Within mTASK, MgZnNa4Si2Se8 (Amm2, #38) is found to have a calculated E_gap of 3.22 eV. Within HSE06, a SrAl2O4(001) slab (P2_1, #4) (top layer Sr, then O, from the bulk band edges) is found to have a surface electron affinity χ of 0.13 eV. SrMgAl2Sn (Imm2, #44) was studied in r2SCAN (remark: metallic, and in good metals electrons carry most of the heat), where its B/G ratio equals 1.71, its longitudinal acoustic velocity equals 4.80 km/s, its speed of sound (transverse waves) equals 2.75 km/s, its Debye sound velocity vD equals 3.06 km/s, its Debye temp. equals 311 K and its κph,min equals 0.67 W/m·K. CrTe2 (C2/m, #12) (spins up-up-down) was studied in WC, where its total magnetic moment per atom equals 0.28 μB per atom. As measured, CrTe2 (P-3m1) has a saturation moment per atom of 0.5667 μB. RbPbCl3 (R-3c, #167) was studied in HSE06, where its calculated Eg (direct) equals 3.351 eV and its reciprocal of the direction-averaged inverse hole effective mass equals 0.313 m₀. Within PBEsol+DMFT at 600 K with a fixed double counting, Nb3Mn2FeC (Fd-3m, #227) (double counting: fixed, bands: pbesol, kelvin: 600) is found to have a DMFT magnetic-ion character of the band-edge states (lesser of the two edge values, 0 if there is no gap or a broad band defines it) of 0.00 %. NaHg6Tl (P4/mmm, #123) was studied in r2SCAN, where its mercury 5d density of states at the Fermi energy per eV per mercury atom equals 0.007, its thallium 6s density of states at the Fermi energy per eV per thallium atom equals 0.008 and its thallium 6p density of states at the Fermi energy per eV per thallium atom equals 0.71. ZnTiSiO5 (Cc) was studied in r2SCAN, where its C46 equals -1.7 GPa. Within r2SCAN, ZnGa2GeN4 (I-42m) is found to have a bulk modulus of 193 GPa. Within r2SCAN, SnGeO3 (C2/c, #15) (at 300 K) is found to have a cutoff frequency for 50% of the phonon heat transport in 100 nm grains of 63 cm^-1 and a cutoff frequency for 90% of the phonon heat transport in 100 nm grains of 306 cm^-1. Within r2SCAN+rVV10 with HSE06 band edges, cubic TaC(100) on monoclinic Sc2Si2O7(010) (remark: this method failed a lab check: a barrier's change between two metals on one substrate) is found to have an n-type Schottky barrier of 1.80 eV and a p-type Schottky barrier of 4.59 eV. Within r2SCAN, PtGe2 (Fm-3m) is found to have a ΔEf of -0.28 eV atom⁻¹. LaNiSi3 (Cmmm, #65) was studied in r2SCAN, where its volumetric mass density equals 5.24 g/cc. Within r2SCAN, MgNi4P2 (R-3m, #166) is found to have a nickel 3d density of states at the Fermi energy per eV per nickel atom of 0.58 and a phosphorus 3p density of states at the Fermi energy per eV per phosphorus atom of 0.44. Ga2SbP (I-42d) was studied in r2SCAN+rVV10, where its bulk modulus equals 71 GPa. An interstitial N atom in Zr3SnO8 (P-43m, #215) was studied in the study of a defect (r2SCAN, against HSE06's band edges), where its E_form (mid-gap Fermi level, growth conditions favoring the defect) equals 5.62 eV and its interstitial formation energy at mid-gap (elemental reference) equals 4.59 eV.